Calculated properties

amorphous (HfO₂)₀.₆₈₇(La₂O₃)₀.₂₂₇(SiO₂)₀.₀₈₆
functional: r2SCAN+rVV10
remark: a learned potential made the glass
harmonic heat capacity (500 K): 0.347 J/(g K)
harmonic heat capacity (600 K): 0.358 J/(g K)

Hf₂Zr₂CN₃ in #47
functional: OFR2
density of states within about 0.2 eV of the Fermi level: 0.302 states/eV per atom

KTlAgCl3 in P21/m
functional: r2SCAN+rVV10
field gradient Vzz (Ag): -2.80 ×10²¹ V/m²
field gradient's asymmetry (Ag): 0.25

Re₂Al in #139
functional: PBE0
formation energy: -0.4 eV/atom

SrZnIn in #12
functional: r2SCAN
unscreened plasma energy of free electrons: 3.72 eV
least unscreened plasma energy over polarisations: 3.08 eV
lowest plasmon: 10.90 eV
plasmonic quality −ε1/ε2 at 633 nm: 0.19
sunlight absorbed by an opaque piece: 42 %
daylight through a 10 nm film: 23 %

bismuth vanadate in #5
functional: r2SCAN
remark: signs depend on the cell's orientation
ions' part of the Pockels coefficient (r43): 8.24 pm/V
ions' part of the Pockels coefficient (r41): 6.17 pm/V
ions' part of the Pockels coefficient (r22): 3.48 pm/V
ions' part of the Pockels coefficient (r32): 2.28 pm/V
ions' part of the Pockels coefficient (r52): 0.89 pm/V
ions' part of the Pockels coefficient (r12): 1.66 pm/V

SrCd₂Sb₂ in #164
functional: r2SCAN and r2SCAN+rVV10
highest polar longitudinal frequency: 164 cm-1

beta-Si3N4 in P63/m, Si on N's site next to Ti on Si's site
functional: HSE06
metastable transition level above valence band (0/-1): 4.03 eV
metastable transition level below conduction band (0/-1): 1.75 eV
metastable transition level above valence band (-1/-2): 4.02 eV
metastable transition level below conduction band (-1/-2): 1.75 eV

Ag₂Ga₂Se₃S in #5, V_Ga defect
functional: r2SCAN with HSE06 band edges
transition level above valence band (+2/+1): 0.03 eV
transition level below conduction band (+2/+1): 1.62 eV
transition level above valence band (+1/0): 0.13 eV
transition level below conduction band (+1/0): 1.51 eV
transition level above valence band (0/-1): 0.74 eV
transition level below conduction band (0/-1): 0.91 eV

Ti₂VB₂ in #127
functional: PET-MAD-S 1.6 (machine-learned potential)
bulk modulus: 174 GPa

Cs2In2Br5 in Ima2
functional: r2SCAN+rVV10
plasma frequency: 2.03 eV
rms Fermi velocity: 8.48 ×10⁵ m/s
resistivity times mean free path: 103 ×10⁻¹⁶ Ω m²
lowest plasma frequency: 1.10 eV
highest plasma frequency: 2.37 eV
resistivity times mean free path along best axis: 75.2 ×10⁻¹⁶ Ω m²

LaNb₂Ru₃ in #123, (100) in-plane biaxial strain of +2.4%
functional: SevenNet-0 (machine-learned potential)
volume: 18 Å³/atom

Ag₂PdSnF₈ in #2
functional: HSE06
theoretical band gap: 3.0 eV

gallium niobate in #12
functional: r2SCAN, at 300 K with vibrations
volume at 300 K with vibrations by r2SCAN: 12.54 Å³ per atom
lab value: GaNbO4 (C2): volume 12.59 Å³/atom (diffraction)

CdHgS₂ in #115
functional: LDA (VWN)
theoretical band gap: 0.0 eV

BaCu₂HfS₄ in #23
functional: r2SCAN
electron mass (along a): 0.56 m_e
electron mass (along c): 0.92 m_e
electron mass (along b): 1.9 m_e